When the (100) surface of TiIr2 [Cmmm] (7.7 Å film) is calculated with r²SCAN-L (remark: doubtful: it includes the strain energy of another functional's geometry), the surface energy is 2.89 J/m2.
We ran PBEsol+DMFT at 600 K with a fixed double counting on orthorhombic MnAlB [Cmcm, #63] (double counting: fixed, bands: pbesol, kelvin: 600) and found that its magnetic ions' share of the states at the poorer edge of the gap by DMFT, taken as 0 if there is no gap or a wide band sets it is 0.00 % and its mean lasting moment of the Mn atoms by DMFT is 1.10 μB.
We ran r2SCAN meta-GGA on tetragonal Cs2RaAm2O7 [I4/mmm, #139] and found that its sizes of spin moments (with spin-orbit coupling, Am) is 3.60 μB.
We ran HSE06 hybrid DFT on Li2ZnSnS4 [I-4] and found that its calculated least direct gap is 3.33 eV. When Li2ZnSnS4 (Pc) is measured, the band gap is 2.87 eV (powder, diffuse reflectance).